Simulation summary

* trigonal InGaP2 in P3m1: PBE directionally averaged hole effective mass (harmonic mean) 0.157 m₀
* rhombohedral Ca2AsI in R-3m: PBEsol directionally averaged hole effective mass (harmonic mean) 0.545 m₀, Voigt–Reuss–Hill shear modulus 21.08 GPa, polycrystalline Young's modulus (Hill) 52.38 GPa, single-crystal elastic constant C11 69.40 GPa, single-crystal elastic constant C12 20.14 GPa, single-crystal elastic constant C13 19.22 GPa
* LaScO3 in P-6m2: PBE directionally averaged hole effective mass (harmonic mean) 1.542 m₀, Voigt–Reuss–Hill shear modulus 32.22 GPa, polycrystalline Young's modulus (Hill) 87.98 GPa, single-crystal elastic constant C11 151.0 GPa, single-crystal elastic constant C12 96.90 GPa
* wurtzite BP in P6_3mc, pressurized to 4 GPa: PBEsol directionally averaged hole effective mass (harmonic mean) 0.365 m₀, Voigt–Reuss–Hill shear modulus 168.5 GPa, polycrystalline Young's modulus (Hill) 387.7 GPa, single-crystal elastic constant C11 436.0 GPa, single-crystal elastic constant C12 75.06 GPa [experiment: BP (F-43m) at ambient pressure: shear modulus = 136 GPa, Young's modulus = 324 GPa]
* monoclinic Ta3VO10 in Pm, pressurized to 5 GPa: PBEsol directionally averaged hole effective mass (harmonic mean) 2.641 m₀
* trigonal Mo2Se3Te in P3m1, biaxial ε∥ = +1.2%, (0001) plane: PBE+D2 directionally averaged hole effective mass (harmonic mean) 0.972 m₀
* bromellite (BeO): PBE+D3(BJ) directionally averaged hole effective mass (harmonic mean) 1.041 m₀
* antifluorite Li2Se in Fm-3m, under uniaxial strain of +1.6% in the [001] direction: r2SCAN directionally averaged hole effective mass (harmonic mean) 0.622 m₀, energy difference ΔE with respect to the unstrained lattice 0.872 meV atom⁻¹, uniaxial stress σ (positive in tension) 1.010 GPa
* LiPN2 in I-42d: AM05 directionally averaged hole effective mass (harmonic mean) 1.215 m₀
* 6H-SiC in P6_3mc, under uniaxial strain of +1.5% in the [0001] direction: PBE+D3(BJ) directionally averaged hole effective mass (harmonic mean) 0.704 m₀, energy difference ΔE with respect to the unstrained lattice 3.514 meV atom⁻¹, uniaxial stress σ (positive in tension) 7.887 GPa [experiment: unstrained SiC (6H, P63mc): hole mass = 1 m_e]
* β-Li3Sb: PBEsol directionally averaged hole effective mass (harmonic mean) 0.276 m₀, Voigt–Reuss–Hill shear modulus 27.91 GPa, polycrystalline Young's modulus (Hill) 65.75 GPa, single-crystal elastic constant C11 48.91 GPa, single-crystal elastic constant C12 26.57 GPa
* rhombohedral LiNO3 in R-3c: PBE+D3 (remark: doubtful) directionally averaged hole effective mass (harmonic mean) 3.668 m₀
* hexagonal CsMgCl3: LDA directionally averaged hole effective mass (harmonic mean) 1.513 m₀
* tetragonal Bi2O2Se in I4/mmm, biaxial ε∥ = +2.25%, (001) plane: PW91 (remark: doubtful: the gap is so narrow that the bands may be inverted) directionally averaged hole effective mass (harmonic mean) 0.509 m₀ [experiment: unstrained Bi2O2Se (I4/mmm): hole mass = 0.3 m_e (single crystal, transverse, ARPES)]
* trigonal Ba2CaHf3O9 in P-3m1: PBEsol (remark: doubtful) directionally averaged hole effective mass (harmonic mean) 1.258 m₀
* cubic Tl2NaRhF6 in Fm-3m: LDA (remark: doubtful) directionally averaged hole effective mass (harmonic mean) 7.576 m₀
* rhombohedral InBPSb in R3m: WC directionally averaged hole effective mass (harmonic mean) 0.151 m₀
* B1 LiCl, under biaxial strain of +3.6% in the (001) plane, other dimensions fixed: LDA (remark: doubtful) directionally averaged hole effective mass (harmonic mean) 1.123 m₀
* rhombohedral MgCN2 in R-3m, under biaxial strain of +2.4% in the (0001) plane, other dimensions fixed: r2SCAN directionally averaged hole effective mass (harmonic mean) 1.214 m₀, energy difference ΔE with respect to the unstrained lattice 6.962 meV atom⁻¹, avg. in-plane stress (+ = tension) 4.462 GPa
* trigonal YGaN2 in P3m1, biaxial ε∥ = -2%, (0001) plane: PBEsol directionally averaged hole effective mass (harmonic mean) 1.963 m₀, Voigt–Reuss–Hill shear modulus 33.32 GPa, polycrystalline Young's modulus (Hill) 92.58 GPa, single-crystal elastic constant C11 203.8 GPa, single-crystal elastic constant C12 95.64 GPa
* tetragonal Ga2AlBN4 in P-42m: PBE directionally averaged hole effective mass (harmonic mean) 0.628 m₀
* trigonal HfSiC2 in P3m1: PBEsol (remark: doubtful) directionally averaged hole effective mass (harmonic mean) 0.842 m₀
* trigonal Ga2InN3 in P3m1: PBEsol directionally averaged hole effective mass (harmonic mean) 0.211 m₀, Voigt–Reuss–Hill shear modulus 79.11 GPa, polycrystalline Young's modulus (Hill) 204.6 GPa, single-crystal elastic constant C11 287.8 GPa, single-crystal elastic constant C12 104.6 GPa
* ScInN2 in P4/mmm, at 6 GPa: SCAN (remark: doubtful) directionally averaged hole effective mass (harmonic mean) 0.506 m₀
* monoclinic SiGe in Cm, [010]–[001] shear strain: +1.5%: PBE directionally averaged hole effective mass (harmonic mean) 0.142 m₀, energy difference ΔE with respect to the unstrained lattice 0.790 meV atom⁻¹, shear component of the stress tensor 0.744 GPa
* LaLuAl2O6 in P-3m1: r2SCAN directionally averaged hole effective mass (harmonic mean) 2.057 m₀
* CdTe, biaxial ε∥ = +1%, (001) plane: PBEsol directionally averaged hole effective mass (harmonic mean) 0.126 m₀, Voigt–Reuss–Hill shear modulus 14.14 GPa, polycrystalline Young's modulus (Hill) 38.01 GPa, energy difference ΔE with respect to the unstrained lattice 0.816 meV atom⁻¹, avg. in-plane stress (+ = tension) 0.396 GPa [experiment: unstrained CdTe (F-43m): hole mass = 0.72 m_e, shear modulus = 13.9 GPa (polycrystal); unstrained CdTe (cubic, F-43m): Young's modulus = 36.52 GPa]
* Li4I3Br in Pm-3m: r2SCAN directionally averaged hole effective mass (harmonic mean) 0.847 m₀
* w-BN, [11-20]–[0001] shear strain: +2.25%: WC directionally averaged hole effective mass (harmonic mean) 0.700 m₀
* rhombohedral AlBN2 in R3m, under biaxial strain of +3% in the (0001) plane, other dimensions fixed: MS2 directionally averaged hole effective mass (harmonic mean) 0.704 m₀, energy difference ΔE with respect to the unstrained lattice 27.29 meV atom⁻¹, avg. in-plane stress (+ = tension) 17.04 GPa
* cubic CdS in F-43m, biaxial ε∥ = +2.4%, (001) plane: PBEsol directionally averaged hole effective mass (harmonic mean) 0.259 m₀, avg. in-plane stress (+ = tension) 1.071 GPa [experiment: unstrained CdS (P63mc): hole mass = 0.8 m_e (300 K)]
* cubic K2Te in Fm-3m: PW91 (remark: doubtful) directionally averaged hole effective mass (harmonic mean) 2.541 m₀